According to rev-vdW-DF2, PtS<sub>4</sub>Te<sub>4</sub>Zr<sub>3</sub> (P2/m, no. 10) has a density of states N(E) averaged over approximately E<sub>F</sub> ± 0.4 eV of 0.369 states/eV per atom. At the r2SCAN+rVV10 level, CsCuP<sub>2</sub>Rb<sub>4</sub> (P6<sub>3</sub>/mmc, no. 194) shows a n(Cs 5p) per atom summed over filled states of 5.9, an occupied Cs 5p band center relative to the valence band maximum of -10.12 eV, a n(Rb 4p) per atom summed over filled states of 6.0, an occupied Rb 4p band center relative to the valence band maximum of -12.58 eV, a n(Cu 3d) per atom summed over filled states of 9.8 and an occupied Cu 3d band center relative to the valence band maximum of -2.19 eV. According to r2SCAN + SOC, hole carriers in BeHgSe<sub>2</sub> (I-42d, no. 122) has a largest ratio of power factor to scattering time at 300 K of 7.7 ×10¹⁰ W/(m K² s), a largest ratio of power factor to scattering time at 600 K of 25 ×10¹⁰ W/(m K² s) and a largest ratio of power factor to scattering time at 900 K of 43 ×10¹⁰ W/(m K² s). At the r²SCAN level, Mg2Au8Zn (Immm) shows an interband ε<sub>2</sub> at 3 eV of 6.4 and an interband ε<sub>2</sub> at 5 eV of 4.2. According to r2SCAN+rVV10, rhombohedral RbYS<sub>2</sub> (0001) grown on rhombohedral Bi<sub>2</sub>Se<sub>3</sub> (0001) has a work of separation of 0.29 J m⁻² and a minimum interfacial distance of 3.66 Å. According to r²SCAN, Gd6WO12 (R-3) (at 600 K) has a lattice thermal conductivity along the a axis of 2.1 W m⁻¹ K⁻¹, a lattice thermal conductivity along [010] of 2.1 W m⁻¹ K⁻¹ and a phonon thermal conductivity parallel to c of 2.5 W m⁻¹ K⁻¹. According to vdW-DF-C09, AlB2-type B<sub>2</sub>Ta (P6/mmm, no. 191) has a volume per atom of 9.1 Å³ per atom. When it is measured, the volume is 8.90 Å³/atom (diffraction). At the r²SCAN level, Ac (Fm-3m, no. 225) shows an rms vibrational amplitude of actinium along a single axis at T = 298 K of 0.145 Å. According to r²SCAN, 68.4TiO<sub>2</sub>-31.6Ga<sub>2</sub>O<sub>3</sub> glass (mol%) (remark: a learned potential made the glass) has a total dielectric constant (electronic + ionic) of 19.097. According to r2SCAN+rVV10, Rb<sub>4</sub>SiTe<sub>4</sub> (P4<sub>2</sub>/nmc, no. 137) (temp. 300 K) has a cubic anharmonic force as a percentage of the harmonic force at classical thermal displacements of 25, a percentage contribution of four-phonon processes to the scattering of heat-carrying phonons of 10 and a Wigner coherence term as a percentage of total κ<sub>L</sub> of 18. At the r2SCAN+U level, AgMn6(P3O10)(P2O7)2 (P21/m) shows an electron effective mass m<sub>e</sub>* at 15° to [10−1] of 0.79 m_e, an electron effective mass m<sub>e</sub>* at 2° to [101] of 0.82 m_e and an electron effective mass m<sub>e</sub>* along the b direction of 15 m_e. According to r²SCAN, MnNaO<sub>6</sub>Si<sub>2</sub> clinopyroxene has a density of 3.60 g/cm3, an energy relative to competing phases of -14 meV per atom and a cohesive energy of 5.74 eV per atom. As measured, MnNaO6Si2 (C2/c) has a density of 3.61 g/cm³ (namansilite (pyroxene)). At the r2SCAN + SOC level, Li<sub>2</sub>PbS<sub>4</sub>Si (I-42m, no. 121) shows a magnitude of the valence-band spin splitting of 1 meV and a SOC-induced conduction-band spin splitting of 1500 meV. At the r²SCAN level, AlNSc<sub>2</sub> (P6<sub>3</sub>/mmc, no. 194) shows a density of electronic states at ε<sub>F</sub> of 0.54 per eV per atom. According to r2SCAN+rVV10, bcc W (110) grown on cubic LaAlO<sub>3</sub> (110) (remark: this method failed a lab check: work of separation) has a work of separation of 1.92 J m⁻². According to r²SCAN, Ag<sub>3</sub>Ga<sub>3</sub>In (P6<sub>3</sub>/mmc, no. 194) has a volume per atom of 19.6 Å³ per atom. At the r²SCAN level, EuKO<sub>3</sub>Pd (C2/m, no. 12) (temp. 300 K) shows a median group speed of heat-carrying modes in the direction of best heat conduction of 2.4 km/s and a median phonon scattering time for heat-carrying modes in the direction of best heat conduction of 7.5 ps. At the r²SCAN level, Ba<sub>5</sub>NPt (C2/c, no. 15) shows a resistivity–mean free path product along the worst axis of 115 ×10⁻¹⁶ Ω m² and a current spin polarization of -4 %. According to r2SCAN+rVV10, Be<sub>2</sub>MgTe<sub>5</sub>Zn<sub>2</sub> (R3m, no. 160) has a volume per atom of 26.8 Å³ per atom. At the r2SCAN+rVV10 shifted to the HSE06 gap level, PbCeBr6 (R-3) shows a computed offset of the absorption onset above the band gap of 0.21 eV, a threshold energy for direct absorption of 10 per micrometer of 2.33 eV, an optical absorption coefficient for vertical transitions at a wavelength of 589 nm of 0.042 per μm and an ideal solar cell efficiency for a 0.5 μm thick absorber with direct absorption only of 16.7 %. According to r²SCAN, AgIn<sub>4</sub>Pt<sub>2</sub> (R-3m, no. 166) has a n(In 5p) per atom summed over filled states of 1.9 and a centre of gravity of the occupied In 5p states with respect to the Fermi energy of -3.41 eV. According to LDA, CsRbZn2Sb2 (P-3m1) has a directionally averaged hole effective mass (harmonic mean) of 0.059 m_e. At the HSE level, Na2LuF6 (P1) shows a computed band-gap energy of 2.44 eV. At the r2SCAN+rVV10 level, Er₆CoTe₂ (erbium cobalt telluride) (Amm2, #38) shows an EFG V<sub>zz</sub> (Co) of 5.44 ×10²¹ V/m², an electric field gradient asymmetry η at the cobalt nucleus of 0.56, a magnitude of C<sub>Q</sub>(Co) of 55.3 MHz, a highest pure quadrupole resonance frequency of cobalt of 11.5 MHz, an EFG V<sub>zz</sub> (Te) of -9.96 ×10²¹ V/m² and an electric field gradient asymmetry η at the tellurium nucleus of 0.20.